First-principles data

Calculations on AgPt$_{4}$La$_{2}$Ge$_{3}$ in P$\bar{4}$m2 with DFT-r2SCAN yield a mean atomic volume of 19.9 Å^3/atom.

With DFT-r2SCAN, we obtain for Cu$_{3}$OF$_{5}$ in Pc a mean atomic volume of 10.8 Å^3/atom.

Calculations on ordered Sc$_{3.5}$Ga$_{1.5}$N in Cmmm with DFT-r2SCAN yield a mean atomic volume of 17.2 Å^3/atom.

With r²SCAN+U, we obtain for UAg$_{2}$Br$_{6}$ in R$\bar{3}$ a mean atomic volume of 31.7 Å^3/atom.

With r²SCAN+U+rVV10, we obtain for InMnK$_{2}$Cl$_{6}$ in P$\bar{1}$ a mean atomic volume of 27.2 Å^3/atom.

Calculations on Pd5Pt6Cu in Immm with DFT-r2SCAN yield a mean atomic volume of 14.8 Å^3/atom.

Calculations on La$_{5}$As$_{4}$Te in C2/m with r²SCAN+rVV10 yield a mean atomic volume of 30.2 Å^3/atom.

Calculations on Ta$_{2}$Bi$_{2}$SrO$_{9}$ in Aea2 with DFT-r2SCAN yield a mean atomic volume of 13.9 Å^3/atom. As measured, it has a volume of 13.74 Å³/atom (diffraction).

With DFT-PBEsol, we obtain for ordered Cd$_{0.75}$Hg$_{0.25}$S in Amm2 a mean atomic volume of 26.3 Å^3/atom.

With DFT-r2SCAN, we obtain for UCo2Si2 in I4/mmm a mean atomic volume of 14.8 Å^3/atom.

With HSEsol, we obtain for Al$_{31}$Ge$_{16}$BiTe$_{16}$ in P2 a mean atomic volume of 26.5 Å^3/atom.

Calculations on InPdMg$_{5}$ in P4/mmm with DFT-PBEsol yield a mean atomic volume of 20.9 Å^3/atom.

With DFT-r2SCAN, we obtain for Y2CoCu3Ga4 in P-4m2 a mean atomic volume of 16.7 Å^3/atom.

Calculations on RuCrW$_{2}$N$_{4}$ in P3m1 with SevenNet-0 (machine-learned potential) yield a mean atomic volume of 10.3 Å^3/atom.

Calculations on Bi$_{2}$PN in P$\bar{1}$ with r²SCAN+rVV10 yield a mean atomic volume of 24.6 Å^3/atom.

Calculations on VZr$_{5}$N$_{6}$ in P$\bar{3}$m1 with DFT (LDA) (remark: not the ground state; doubtful) yield a mean atomic volume of 11.1 Å^3/atom.

Calculations on Mn8B in Fm-3m with DFT-r2SCAN yield a mean atomic volume of 12.9 Å^3/atom.

Calculations on GaCrBr$_{2}$F in P4/mmm (ferromagnetic (110) sheets with alternating magnetization) with DFT-PBEsol yield a mean atomic volume of 21.5 Å^3/atom.

With DFT (LDA), we obtain for Li$_{6}$PO$_{5}$Cl in F$\bar{4}$3m a mean atomic volume of 10.4 Å^3/atom.

With PET-OMat-S+D3(BJ) (machine-learned potential), we obtain for CuAuCs$_{2}$Se$_{2}$ in C2/m a mean atomic volume of 37.0 Å^3/atom.

Calculations on Cu$_{4}$Pd in C2/m with DFT-r2SCAN yield a mean atomic volume of 12.2 Å^3/atom. Experiment gives Cu4Pd (P42/m) a volume of 12.44 Å³/atom (diffraction).

Calculations on Sc$_{8}$Si in I4/mmm with mBEEF yield a mean atomic volume of 23.0 Å^3/atom.

Calculations on Ga$_{2}$ZrHf$_{5}$N$_{2}$ in Amm2 with PET-MAD-S 1.6 (machine-learned potential) yield a mean atomic volume of 16.4 Å^3/atom.

Calculations on Ir$_{6}$Ti$_{5}$Mg in Immm with DFT-r2SCAN yield a mean atomic volume of 14.9 Å^3/atom.